formula & symmetry & system & measured & method & remark & net spin moment [Bohr magnetons per atom] \\
\hline
Co3Mn & P4/mmm, #123 & - & Co0.75Mn0.25 (alloy, Fm-3m): saturation moment per atom = 0.5 μB (magnetisation) & DFT-LDA & - & 1.81 \\
Zn5AlV2 & C222, #21 & - & - & HSE12s & - & 0.63 \\
Y2Au6Cd & I4/mmm & - & - & GGA-PBEsol & - & 0.00 \\
NiO & Fm-3m & - & - & LDA (VWN) & not the ground state & 0.00 \\
RhMnTe & F-43m, #216 & - & - & optB88-vdW & - & 1.34 \\
SiTe & P-3m1 & - & - & r²SCAN+D4 & - & 0.00 \\
CrMnTeO6 & C2/c, #15 & - & - & r²SCAN+U & - & 0.78 \\
Zr3CsTe2 & Cmcm, #63 & - & - & rev-vdW-DF2 & - & 0.00 \\
ZnFeO(AsO4) & P212121 & - & - & r²SCAN+U & - & 0.00 \\
L21 GaCo2Zr & - & (001) in-plane biaxial strain of +2% & - & r2SCAN meta-GGA & - & 0.26 \\
IrCo2NiGa4 & R-3m & (10-10) surface, 3.6 Å film & - & HSE06 hybrid DFT & - & 0.48 \\
Ba2OSe & P4/nmm, #129 & - & - & r²SCAN+rVV10 & - & 0.00 \\
Cs4AgPO4 & P21/c & - & - & r2SCAN meta-GGA & - & 0.00 \\
CsCl-type CoHf & - & - & - & LAK & - & 0.48 \\
HfUSr2P4 & P2/m, #10 & - & - & r2SCAN meta-GGA & - & 0.23 \\
PdLa3Ge3 & C2/m, #12 & - & - & r2SCAN meta-GGA & - & 0.00 \\
Ba3ZrIr2O9 & P63/mmc & - & - & r2SCAN meta-GGA & - & 0.00 \\
D03-ordered triiron aluminide & - & - & saturation moment per atom = 1.3 μB & HSE06 hybrid DFT & - & 2.12 \\
Nb2Tl5Cl12 & C2/m, #12 & - & - & r²SCAN+rVV10 & - & 0.00 \\
Fe6Mn & C2/m, #12 & under uniaxial strain of +1% in the [010] direction & - & N12 & not the ground state & 0.57 \\
ScFeC & Cmmm & - & - & r2SCAN meta-GGA & - & 0.00 \\
InMnAgS3 & P1, #1 & - & - & DFT-LDA & - & 0.00 \\
alpha-quartz-type gallium arsenate & P3121, #152 & - & - & r2SCAN meta-GGA & - & 0.00 \\
PdW2Ta & P4/mmm, #123 & - & - & r2SCAN meta-GGA & - & 0.00 \\
SnMnSr2O6 & I4/m, #87 & (001) in-plane biaxial strain of -1.2% & - & DD-r²SCANH & - & 0.30 \\
mercury telluride (HgTe) & F-43m, #216 & - & - & HSE06+D3 & - & 0.00 \\
K2NiPbO4 & P2/m & spins alternating (100) planes & - & r2SCAN meta-GGA & - & 0.00 \\
Co17Ni12 & I-43m & - & - & r2SCAN meta-GGA & - & 1.38 \\
hexagonal nickel selenide & - & - & - & r2SCAN meta-GGA & - & 0.00 \\
Cd2Si2AsP3 & C2, #5 & - & - & r²SCAN+rVV10 & - & 0.00 \\
Ni3CoFe & R3m, #160 & (11-20) slab, 6.1 Å slab & - & DFT-LDA & - & 1.28 \\
ZnMg3O4 & P63/mmc, #194 & - & - & r²SCAN+rVV10 & - & 0.00 \\